First-principles data

wurtzite GaN, -1.6% biaxial strain in the (11-20) plane | HSE06@PBE | calculated minimum vertical band gap 3.337 eV [lab value: unstrained GaN (wurtzite, P63mc): band gap 3.4 eV (optical)]
antifluorite K2Se, on the lattice of K2S | GW (G0W0 from PBEsol) | calculated minimum vertical band gap 4.242 eV